monoclinic AsNaS2 (Cc, monoclinic) | DFT (r2SCAN) | a-axis lattice constant 12.60 angstrom | unit-cell edge length b 5.761 angstrom | cell parameter along the c axis 5.632 angstrom
hexagonal As2La2Pt (P63/mmc, hexagonal) | DFT (r2SCAN) | a-axis lattice constant 4.376 angstrom | cell parameter along the c axis 15.35 angstrom | crystal density 8.127 g cm⁻³ | average distance from each atom to its closest neighbor 2.875 angstrom | closest atom–atom distance 2.526 angstrom
A15 SnTa3, Bi-for-Ta substitution (Bi_Ta), 1 in 24 | DFT (r2SCAN) | a-axis lattice constant 5.320 angstrom | ⟨dNN⟩ (dopant site, 14-fold coordination) 3.177 angstrom | relative change in mean atomic volume 1.560 %
tetragonal Ag6O8SSi (I41/amd, tetragonal), Pb-for-Ag substitution (Pb_Ag) (4-fold site), 1 in 12 | DFT (r2SCAN) | a-axis lattice constant 6.948 angstrom | cell parameter along the c axis 18.41 angstrom | ⟨dNN⟩ (dopant site, 4-fold coordination) 2.469 angstrom | relative change in mean atomic volume 2.411 %
trigonal Bi4Se7Si (P-3m1, trigonal), Te-for-Bi substitution (Te_Bi) (site 1 of 2), 1 in 12 | r2SCAN+rVV10 | a-axis lattice constant 4.130 angstrom | cell parameter along the c axis 22.59 angstrom | ⟨dNN⟩ (dopant site, 6-fold coordination) 3.038 angstrom | relative change in mean atomic volume 1.370 %
triclinic Cl6PtS2 (P-1, triclinic), at 8 GPa | r2SCAN+D3(BJ) | a-axis lattice constant 4.675 angstrom | unit-cell edge length b 5.433 angstrom | cell parameter along the c axis 7.458 angstrom | crystal density 4.403 g cm⁻³ | average distance from each atom to its closest neighbor 2.100 angstrom | min. Pt–1NN distance 2.235 angstrom; vs experimental value: Cl6PtS2 (P-1): a = 4.339, b = 6.821, c = 8.174 Å (on the paper's own axes)
rhombohedral AlAsCdSe (R3m, rhombohedral), Hg-for-Al substitution (Hg_Al), 1 in 7 | DFT (r2SCAN) | a-axis lattice constant 4.138 angstrom | cell parameter along the c axis 20.91 angstrom | ⟨dNN⟩ (dopant site, 4-fold coordination) 2.668 angstrom | relative change in mean atomic volume 1.743 %
tetragonal GaTi3Zn2 (P4/mmm, tetragonal), -0.75% biaxial strain in the (001) plane | DFT (r2SCAN) | a-axis lattice constant 2.792 angstrom | cell parameter along the c axis 11.67 angstrom | crystal density 6.280 g cm⁻³ | average distance from each atom to its closest neighbor 2.767 angstrom | min. Ti–1NN distance 2.764 angstrom | distance from titanium to the furthest atom in its first coordination sphere 2.792 angstrom
monoclinic RbAuCl4 (rubidium tetrachloroaurate) (C2/c, monoclinic) | DFT (LDA) | a-axis lattice constant 11.845 angstrom | unit-cell edge length b 5.623 angstrom | cell parameter along the c axis 9.536 angstrom | angle between the a and c axes 100.62 degrees; vs experimental value: b = 5.902 Å (crystal structure determination, on the paper's own axes)
C14 CaMg2 | OFR2 | a-axis lattice constant 6.183 angstrom | cell parameter along the c axis 9.941 angstrom; vs experimental value: a = 6.239, c = 10.146 Å (hexagonal)
In2GaP2As (I-4m2) | hybrid DFT (HSE06) | a-axis lattice constant 4.109 angstrom | cell parameter along the c axis 17.55 angstrom | crystal density 4.889 g cm⁻³ | average distance from each atom to its closest neighbor 2.494 angstrom | closest atom–atom distance 2.422 angstrom
orthorhombic NiPt3S4 (Fmmm, orthorhombic) | DFT (r2SCAN) | a-axis lattice constant 6.794 angstrom | unit-cell edge length b 6.984 angstrom | cell parameter along the c axis 12.09 angstrom | crystal density 8.937 g cm⁻³ | average distance from each atom to its closest neighbor 2.255 angstrom
phenacite (beryllium silicate) | hybrid DFT (HSE06) | a-axis lattice constant 12.468 angstrom | cell parameter along the c axis 8.242 angstrom; vs experimental value: a = 12.438, c = 8.231 Å (phenakite)
trigonal ordered AlP0.25As0.25Sb0.5 (P3m1, trigonal), Ga-for-Al substitution (Ga_Al) (next to 1 As and 3 Sb), 1 in 36 | DFT (r2SCAN) | a-axis lattice constant 4.143 angstrom | cell parameter along the c axis 13.67 angstrom | ⟨dNN⟩ (dopant site, 4-fold coordination) 2.559 angstrom | relative change in mean atomic volume -0.056 %
HfSnS2Se2 (P3m1), Pb substituting for Sn (next to 6 Se), 1 in 8 | r2SCAN+D3(BJ) | a-axis lattice constant 3.730 angstrom | cell parameter along the c axis 24.30 angstrom | ⟨dNN⟩ (dopant site, 6-fold coordination) 2.754 angstrom | relative change in mean atomic volume 0.358 %
cubic perovskite BaNbO3 (Pm-3m), +1% biaxial strain in the (111) plane | DFT (r2SCAN) | a-axis lattice constant 4.115 angstrom | crystal density 6.630 g cm⁻³ | average distance from each atom to its closest neighbor 2.225 angstrom | min. Nb–1NN distance 2.058 angstrom | distance from niobium to the furthest atom in its first coordination sphere 2.058 angstrom | out-of-plane strain normal to (111) -0.849 %; vs experimental value: unstrained BaNbO3 (perovskite, Pm-3m): a = 4.085 Å (first of two samples, powder diffraction)
monoclinic Ca2Co2O5 (Cc, monoclinic) | PBE+U | a-axis lattice constant 15.88 angstrom | unit-cell edge length b 5.572 angstrom | cell parameter along the c axis 5.353 angstrom | β (conventional cell) 109.7 degrees
Na2WO4 (Fd-3m) | HSEsol | a-axis lattice constant 9.057 angstrom; vs experimental value: a = 9.13 Å (298 K, diffraction)
B2 thallium bromide | HSE06+D3 | a-axis lattice constant 3.929 angstrom; vs experimental value: a = 3.97 Å (CsCl type, 298 K)
orthorhombic CoMoRh2 (Amm2, orthorhombic) | DFT (r2SCAN) | a-axis lattice constant 4.286 angstrom | unit-cell edge length b 5.371 angstrom | cell parameter along the c axis 9.299 angstrom | crystal density 11.19 g cm⁻³ | average distance from each atom to its closest neighbor 2.615 angstrom | average distance d_avg from Co to the 12 nearest atoms 2.658 angstrom
ZrTiTe4 (P2/m), -3% uniaxial strain along [001] | r2SCAN+D3(BJ) | a-axis lattice constant 6.649 angstrom | unit-cell edge length b 3.913 angstrom | cell parameter along the c axis 6.536 angstrom | crystal density 6.344 g cm⁻³ | average distance from each atom to its closest neighbor 2.794 angstrom | min. Zr–1NN distance 2.845 angstrom; vs experimental value: ZrTiTe4 (P2/m): c = 6.55 Å (X-ray diffraction, on the paper's own axes)
Mn4Ni5 (I4/mmm), +1.5% biaxial strain in the (001) plane | DFT (PBEsol) (remark: not the ground state) | a-axis lattice constant 7.586 angstrom | cell parameter along the c axis 3.536 angstrom | crystal density 8.377 g cm⁻³ | average distance from each atom to its closest neighbor 2.459 angstrom | min. Ni–1NN distance 2.448 angstrom | distance from nickel to the furthest atom in its first coordination sphere 2.542 angstrom
hexagonal Ge2Ni3Pt (P-6m2, hexagonal) | DFT (r2SCAN) | a-axis lattice constant 4.106 angstrom | cell parameter along the c axis 5.260 angstrom | crystal density 11.16 g cm⁻³ | average distance from each atom to its closest neighbor 2.411 angstrom
beta-Y2Si2O7 (C2/m) | hybrid DFT (HSE06) | a-axis lattice constant 6.863 angstrom | unit-cell edge length b 8.997 angstrom | cell parameter along the c axis 4.737 angstrom | β (conventional cell) 101.9 degrees; vs experimental value: a = 6.873, b = 8.97, c = 4.718 Å (298 K, on the paper's own axes)